Calculated properties

Task: estimate the r2SCAN meta-GGA result for MoRh (space group #123).
Answer: electronic DOS at the Fermi energy 0.49 per eV per atom

Q: What does Stillinger-Weber (force field) give for ordered Hg₀.₇₅Zn₀.₂₅S₀.₇₅Te₀.₂₅ (space group #6) (remark: without LO-TO splitting)?
A: The highest-frequency Γ mode without LO–TO splitting is 414 cm^-1.

Q: What does r2SCAN meta-GGA give for Tl2Pd3PtS6 (space group P-3m1)?
A: The electron DOS mass mde is 0.82 m_0, the effective conduction band density of states (300 K) is 1.9e+19 cm⁻³, the energy difference between the first and second conduction bands is 0.59 eV, the hole effective mass mp* is 0.77 m_0, the hole DOS mass mdh is 2.3 m_0 and the Nv at room temperature is 9e+19 cm⁻³.

Task: estimate the OFR2 result for Ba2AgAuAs2 (space group P-6m2).
Answer: N(E) within ~0.2 eV of EF 0.027 states/eV per atom

Task: estimate the HSE06 hybrid DFT result for Cu2CdGeS4 (space group P1).
Answer: energy relative to the I4̄2m ordering 18.57 meV atom⁻¹

Q: What does r2SCAN meta-GGA give for Th₂U₂N₇ (space group #227)?
A: The average Th Bader charge is 2.53 e, the average U Bader charge is 2.57 e and the average N Bader charge is -1.46 e.

Q: What does r2SCAN meta-GGA give for CrFeB₂ (space group #26)?
A: The average Cr Bader charge is 0.94 e, the average Fe Bader charge is 0.47 e and the average B Bader charge is -0.70 e.

Task: estimate the r2SCAN meta-GGA result for the (112̄0) YbHgSn surface (space group #186) (4.8 Å film) (remark: doubtful: the cells may differ in a second way, such as a distortion that only some of them made, so their differences needn't come from the stated change).
Answer: E_vac − EF 4.1 eV

Q: What does r2SCAN meta-GGA give for BaHo₂ZnO₅ (space group #62) (remark: 4f levels left out)?
A: The energy above the hull (EAH) is 0.0 meV atom⁻¹ and the density ρ is 8.31 g/cm³.

Task: estimate the r2SCAN meta-GGA result for ordered Ta₀.₂₅Nb₀.₇₅C (space group #65).
Answer: unscreened plasma energy of the conduction electrons 7.09 eV, lowest principal unscreened plasma frequency 6.82 eV, lowest plasmon energy ħω_pl 18.16 eV, −ε′/ε″ (633 nm) 0.43, solar-weighted absorptance of an optically thick sample 36 % and T_vis of a 10 nm film 43 %

Task: estimate the r2SCAN meta-GGA result for La₂ZrIr₄Ga₃ (space group #115).
Answer: N(EF) with SOC 0.54 per eV per atom

Q: What does HSE06 hybrid DFT give for vanadium at the Ti position in Li₂Ag₂TiS₄ (space group #121) (1 in 4)?
A: The energy of substitution is 1.5 eV.

Q: What does r2SCAN+rVV10 give for C₆H₁₂Cl₄Hg₂N₄ (space group #70)?
A: The shortest C–H bond length is 1.09 angstrom, the shortest C–N bond length is 1.47 angstrom and the shortest Hg–Cl bond length is 2.39 angstrom.

Task: estimate the r2SCAN+rVV10 result for BiCO₃ (space group #166).
Answer: E(VB) − E(VB−1) 1.63 eV

Q: What does r2SCAN+U give for Ni2(OH)3Cl (space group R-3m)?
A: The Ni 3d orbital occupancy per atom is 8.2, the centroid of the occupied Ni 3d PDOS (E_VBM = 0) is -2.95 eV, the O 2p orbital occupancy per atom is 5.2, the centroid of the occupied O 2p PDOS (E_VBM = 0) is -4.01 eV, the H 1s orbital occupancy per atom is 0.3 and the centroid of the occupied H 1s PDOS (E_VBM = 0) is -6.68 eV.

Task: estimate the MACE-MPA-0 (machine-learned potential) result for CdSnSiO₅ (space group #15) (at 4 GPa).
Answer: average volume per atom 12 Å³/atom

Task: estimate the r2SCAN+rVV10 result for NaMo₃Tc₃Te₃Se₅ (space group #146).
Answer: average volume per atom 22 Å³/atom

Task: estimate the r2SCAN+U result for Ni4B2S6O25 (space group P-3).
Answer: electron DOS mass mde 24 m_0, effective conduction band density of states (300 K) 3e+21 cm⁻³, energy of the next same-spin conduction band above the lowest conduction band 0.00 eV, separation between the spin-up and spin-down conduction band minima 2.07 eV, hole effective mass mp* 12 m_0 and hole DOS mass mdh 9.8 m_0

Q: What does r2SCAN+rVV10 give for As₁₇Se₅₈Te₁₃S₁₂ glass (remark: a learned potential made the glass)?
A: The harmonic lattice specific heat CV at 100 K is 0.225 J/g·K, the harmonic lattice specific heat CV at 150 K is 0.263 J/g·K, the harmonic lattice specific heat CV at 200 K is 0.283 J/g·K, the harmonic lattice specific heat CV at 250 K is 0.293 J/g·K, the harmonic lattice specific heat CV at room temperature is 0.300 J/g·K and the harmonic lattice specific heat CV at 400 K is 0.306 J/g·K.

Task: estimate the r2SCAN meta-GGA result for Ba2LuRuO6 (space group P4/mmm).
Answer: formation energy from the elements -2.6 eV/atom

In the lab, FeSn2 (I4/mcm) shows a volume of 18.92 Å³/atom (295 K, diffraction).
Task: estimate the optB88-vdW result for FeSn₂ (space group #123).
Answer: average volume per atom 21 Å³/atom

Task: estimate the r2SCAN meta-GGA result for K2Mg[B6O7(OH)6]2·4H2O (space group P-1).
Answer: potassium electric field gradient (Vzz) 0.95 ×10²¹ V/m², electric field gradient asymmetry η at the potassium nucleus 0.52, magnitude of e²qQ/h at the K site 1.38 MHz, highest K NQR frequency 0.722 MHz, magnesium electric field gradient (Vzz) -0.72 ×10²¹ V/m² and electric field gradient asymmetry η at the magnesium nucleus 0.25

Task: estimate the r2SCAN meta-GGA result for Ti2Fe2IrPtGa2 (space group P-4m2).
Answer: Ti 3d PDOS at EF (states/eV/Ti atom) 0.26, Fe 3d PDOS at EF (states/eV/Fe atom) 0.48, Ir 5d PDOS at EF (states/eV/Ir atom) 0.18, Pt 5d PDOS at EF (states/eV/Pt atom) 0.11, Ga 4s PDOS at EF (states/eV/Ga atom) 0.015 and Ga 4p PDOS at EF (states/eV/Ga atom) 0.11

Q: What does r2SCAN meta-GGA give for hexagonal Gd2O2S (space group P-3m1) (at 300 K)?
A: The cubic-to-harmonic force ratio in percent at classical thermal displacements is 15, the percentage share of four-phonon interactions in the scattering of heat-conducting phonons is 4 and the coherences' conductivity κC as a percentage of total lattice thermal conductivity is 1.

Task: estimate the r2SCAN meta-GGA result for CuSiTe₃ (space group #148) (remark: doubtful: it includes the strain energy of another functional's geometry).
Answer: formation energy from the elements 0.0 eV/atom

Task: estimate the r2SCAN meta-GGA result for LaFeSi (space group #129).
Answer: average La Bader charge 1.20 e, average Fe Bader charge -0.11 e and average Si Bader charge -1.09 e

Q: What does r2SCAN+U give for Y3WO7 (space group C2221)?
A: The elastic stiffness constant C44 is 97.6 GPa, the elastic stiffness constant C55 is 94.1 GPa and the elastic stiffness constant C66 is 26.2 GPa.

Task: estimate the r2SCAN meta-GGA result for TiAl12 (space group P63/m).
Answer: calculated bandgap energy 0.0 eV

Q: What does r2SCAN meta-GGA give for a defect pair of O at the N position and a H interstitial defect (O_N–Hᵢ) in zinc-blende BN?
A: The metastable (+/2+) charge transition level above the VBM is 2.14 eV and the metastable (0/+) charge transition level above the VBM is 1.71 eV.

Task: estimate the r2SCAN meta-GGA result for RbH₂I₃O₉ (space group #1).
Answer: conduction-band effective mass 2.40 m_0

Task: estimate the HSE06 hybrid DFT result for ZnPd₅As (space group #123).
Answer: average volume per atom 15 Å³/atom

Q: What does HSE06 hybrid DFT give for Ti₃O₃N₂ (space group #63)?
A: The calculated smallest direct band-gap energy Eg,dir is 2.85 eV.